Simulation summary

| Formula | Symmetry | System | Method | Remark | Result | observed |
|---|---|---|---|---|---|---|
| Zr2RuPtSb2 | I-42d | - | HSE06 with spin–orbit coupling | - | undoped Seebeck coefficient at 900 K 159 μV/K | - |
| CoAuNi | I4mm | - | EAM (force field) | - | lowest zone-center optical phonon frequency (negative if imaginary) 122.7 cm^-1 | - |
| Mg2AgSn2 | Cmmm | - | DFT-r2SCAN | - | maximum ρλ over the transport axes 12.2 ×10⁻¹⁶ Ω m² | - |
| D03 TbMg3 | - | - | DFT-r2SCAN | - | modulus of elasticity in shear 30.0 GPa; E-modulus 72.9 GPa; lateral contraction ratio ν 0.22; ρ_calc 3.95 g/cc; bulk modulus of elasticity 42.8 GPa; universal elastic anisotropy index 1.6 | - |
| TlNiAsO4 | R-3 | - | r2SCAN+U | - | formation energy relative to the convex hull 0.0 meV per atom; ρ_calc 6.15 g/cc; formation energy with SOC -1.344 eV per atom | - |
| Mg2MnN2 | C2/m | - | DFT-HSE06 | - | computed Eg 0.67 eV | - |
| Ta3B4 | Immm | - | DFT-r2SCAN | - | volume per atom 10.3 A^3/atom | volume 10.30 Å³/atom (diffraction) |
| CaTl2Br4 | C2/m | (100)-oriented surface, film thickness 12.2 Å | DFT-HSE06 | - | average nearest-neighbor distance 2.986 Å; vertical distance between the film's topmost and bottommost nuclei 10.35 Å; shortest interatomic contact 2.873 Å | - |
| 2H-zinc monosulfide | - | shear strain of +2.25% between the [0001] and [11-20] directions | PET-OMat-S (machine-learned potential) | - | strain energy Es 0.959 meV per atom; shearing stress 0.676 GPa | - |
| VO(AsO4) | P21/c | at 600 K | r2SCAN+rVV10 | - | median group speed of heat-carrying modes in the direction of poorest heat conduction 2.1 km s⁻¹; median τph (heat carriers, lowest-κ direction) 6.5 ps | - |
| Ta6VAl | Pm-3 | - | DFT-r2SCAN | metallic, and in good metals electrons carry most of the heat | ratio of bulk modulus to shear modulus 2.38; longitudinal wave velocity 4.56 km s⁻¹; speed of sound (transverse waves) 2.37 km s⁻¹; average elastic wave velocity vm 2.65 km s⁻¹; θD 305 K; minimum phonon thermal conductivity 0.77 W/m-K | - |
| BaBi2O4 | C2/m | electrons in the conduction band | HSE06 with spin–orbit coupling | - | S at carrier concentration 1e+18 cm⁻³ and T = 900 K -641 μV/K; S at carrier concentration 1e+19 cm⁻³ and T = 900 K -443 μV/K; S at carrier concentration 1e+20 cm⁻³ and T = 900 K -247 μV/K; S at carrier concentration 1e+21 cm⁻³ and T = 900 K -70 μV/K | - |
| HgPtCl5 | C2/c | - | r2SCAN+rVV10 | - | dNN(Pt–Cl) 2.31 Å; dNN(Hg–Cl) 2.50 Å | - |
| Rh5Pt4Ga4 | I4/m | - | DFT-r2SCAN | - | dNN(Rh–Ga) 2.49 Å; dNN(Pt–Ga) 2.55 Å | - |
| RbRuOsO6 | Imma | - | DFT-r2SCAN | - | 2p orbital population per O atom (occupied states) 4.8; EF-referenced center of mass of the occupied O 2p partial DOS -4.14 eV | - |
| Sb4AsTe4 | P-3m1 | - | vdW-DF-cx | - | ΔEf -0.02 eV per atom | - |